Calculated properties

* Bi6SeO12 [R-3]: r²SCAN total (electronic + ionic) dielectric constant 32.1
* BiCr3(BO3)4 [R32, rhombohedral]: r2SCAN+U and HSE06 total (electronic + ionic) dielectric constant 11.8
* SrBr2·6H2O [P321, trigonal]: r2SCAN and r2SCAN+rVV10 total (electronic + ionic) dielectric constant 6.4
* β-zirconium oxyphosphate: r²SCAN total (electronic + ionic) dielectric constant 11.0
* Cd2Zn3S4Se [Imm2, orthorhombic]: GGA-PBEsol (remark: doubtful) total (electronic + ionic) dielectric constant 9.8
* Sr3Y2Ge3O12 garnet: r²SCAN total (electronic + ionic) dielectric constant 10.5
* WZ aluminum arsenide, [0001] axis strained by +2%, remaining dimensions unchanged: GGA-PBEsol total (electronic + ionic) dielectric constant 11.7 [lab value: unstrained AlAs (F-43m): static permittivity = 10.06 (300 K, derived from the measured refractive index)]
* tungsten telluride (WTe2) [P-6m2, hexagonal]: r2SCAN and r2SCAN+rVV10 total (electronic + ionic) dielectric constant 14.2
* C10H20CaN2O8S2 [P-1]: r2SCAN and r2SCAN+rVV10 total (electronic + ionic) dielectric constant 3.9
* AgBiMo2O8 [I-4, tetragonal]: r²SCAN total (electronic + ionic) dielectric constant 67.1 [lab value: AgBiMo2O8 (alloy, I41/a): static permittivity = 30 (microwave dielectric measurement)]
* CuAlS2 [P-4m2]: GGA-PBEsol total (electronic + ionic) dielectric constant 8.9 [lab value: CuAlS2 (I-42d): static permittivity = 7]
* Cs4Al2O4(O2) [C2, monoclinic]: r2SCAN0 total (electronic + ionic) dielectric constant 9.2